Calculated properties

hexagonal ZrO (P-62m) by CHGNet 0.3.0 (machine-learned potential) => volume 13.4 Å³/atom; vs experimental value: ZrO (Fm-3m): volume 12.33 Å³/atom (diffraction)
D019 InNi₃ by MS-B86bl => calculated band gap 0.00 eV; vs experimental value: band gap 0 eV (a metal, no gap)
La2GaO2Cl (Cmcm) by r2SCAN+rVV10 => density 5.66 g/cm³, energy above competing phases 53 meV/atom, cohesive energy 6.02 eV/atom, states at Fermi level 0.11 per eV per atom
aluminum selenide (Al₂Se₃) (I4₁md, no. 109) by r2SCAN+D3(BJ) => volume 27.1 Å³/atom; vs experimental value: Al2Se3 (Cc): volume 24.63 Å³/atom (diffraction)
film of HfZrO₄ (102) [P2₁] on Ag (111) [Fm3̄m] by r2SCAN+rVV10 (remark: an idealized interface; this method failed its lab check) => inverse interface capacitance with relaxed ions 0.8 m²/F, added equivalent oxide thickness with relaxed ions 0.3 Å
KO₆RbU₂ (Fm3̄m, no. 225) by PBEsol+U => highest zone-centre vibration of the computed cell 807.3 cm⁻¹, largest spin moment on one atom 0.868 μB, energy of mixing from RbUO3 and KUO3 in the Pm-3m structure 0.441 meV/atom
AlN₃Ti₄ MAX phase by HSE06 with spin–orbit coupling => undoped Seebeck coefficient (a, 600 K) -27 μV/K, undoped Seebeck coefficient (a, 900 K) -48 μV/K
PrRh₂Sn₄ (Pnma, no. 62) by DFT-r2SCAN => mean Bader charge (Pr) 1.42 e, mean Bader charge (Rh) -1.04 e, mean Bader charge (Sn) 0.17 e
GeP₄Sr₄ (P4̄3n, no. 218) by r2SCAN+rVV10 and r2SCAN => electron Frohlich coupling 1.42, electron polaron binding 48 meV, electron polaron mass 1.4 m_e, hole Frohlich coupling 1.28, hole polaron binding 43 meV, hole polaron mass 1.4 m_e
BiFePaO6 (Cmm2) by r2SCAN+U shifted to the HSE06 gap => calculated onset above band gap 0.40 eV, onset of direct absorption at 10 per μm 2.90 eV, direct absorption at 589 nm 1.8 per μm, efficiency of an ideal solar cell 0.5 μm thick by direct absorption 18.6 %
rutile tin dioxide by DFT-r2SCAN => field gradient Vzz (Sn) 5.40 ×10²¹ V/m², field gradient's asymmetry (Sn) 0.72, field gradient Vzz (O) -10.5 ×10²¹ V/m², field gradient's asymmetry (O) 0.12, quadrupole coupling size (O) 6.48 MHz, highest NQR line (O) 1.94 MHz
C10H6Br2Cl2CuF2N2 (P21/c) by r2SCAN+rVV10 => mean Bader basin volume (F) 15.9 Å³
Ni₄PtRh (P4/mmm, no. 123) by r2SCAN with spin–orbit coupling => magnetic anisotropy constant 1.38 MJ/m³, magnetic anisotropy energy 0.13 meV per magnetic atom, magnetic anisotropy field 4.9 T, magnetic hardness parameter 1.84, bound on the energy product 102 kJ/m³, spin magnetisation 0.72 T
amorphous Co61B34Fe5 by DFT-r2SCAN (remark: a learned potential made the glass) => harmonic heat capacity (500 K) 0.544 J/(g K), harmonic heat capacity (600 K) 0.557 J/(g K)
CuF₅Mg (Immm, no. 71) by DFT-r2SCAN => volume 12.0 Å³/atom
silver sulfite (Ag₂SO₃) (P2₁/c, no. 14), holes by HSE06 with spin–orbit coupling => Seebeck coefficient at 900 K (doping 1e+18 per cm³) 753 μV/K, Seebeck coefficient at 900 K (doping 1e+19 per cm³) 554 μV/K, Seebeck coefficient at 900 K (doping 1e+20 per cm³) 357 μV/K, Seebeck coefficient at 900 K (doping 1e+21 per cm³) 167 μV/K